Task: estimate the r2SCAN meta-GGA result for MnGa3 [Pnma].
Answer: Drude plasma frequency 2.68 eV, √⟨v_F²⟩ 3.60 ×10⁵ m/s, product of electrical resistivity ρ and carrier mean free path λ 27.1 ×10⁻¹⁶ Ω m², lowest Drude plasma frequency 2.18 eV, maximum plasma frequency 3.14 eV and ρλ product along the best axis 21.8 ×10⁻¹⁶ Ω m²

Task: estimate the r2SCAN meta-GGA result for Zr2FeAg [P4/mmm].
Answer: largest local spin moment inside an integration sphere 1.94 μ_B

Q: What does r2SCAN meta-GGA give for Sc2AsP [R-3m]?
A: The computed E_gap is 0.0 eV.

Task: estimate the r2SCAN meta-GGA result for Y7Fe2Te2 [Imm2].
Answer: cell volume per atom 27 Å^3/atom

Q: What does r2SCAN+rVV10 give for PdSeO3 [C2/m]?
A: The computed E_gap is 0.7 eV.
In experiments on PdSeO3 (P21/m), the optical gap is 2.71 eV (nanostructure, 2 layers, UV-vis absorption).

Q: What does r2SCAN+rVV10 give for AgBiSbS4 [Imma]?
A: The cell volume per atom is 25 Å^3/atom.

Q: What does r2SCAN meta-GGA give for Ti2Ta6W [P-3m1]?
A: The Ti 3d PDOS at E_F (states/eV/Ti atom) is 1.32, the Ta 5d PDOS at E_F (states/eV/Ta atom) is 0.91 and the W 5d PDOS at E_F (states/eV/W atom) is 0.62.

Task: estimate the r2SCAN+rVV10 result for KTlCl4 [I41/a].
Answer: formation energy -1.4 eV per atom

Task: estimate the r2SCAN meta-GGA result for Lu2PdAg [P4/mmm] (+1% uniaxial strain along [110]).
Answer: cell volume per atom 21 Å^3/atom

Q: What does HSE06 hybrid DFT give for CaZn(SO4)2 [C2/m]?
A: The computed E_gap is 7.1 eV.

Q: What does SevenNet-0 (machine-learned potential) give for Zr3Ti2NbN6 [C2/m]?
A: The bulk elastic modulus is 275 GPa.

Task: estimate the r2SCAN+D3(BJ) result for HfSeTe [P63mc].
Answer: cell volume per atom 29 Å^3/atom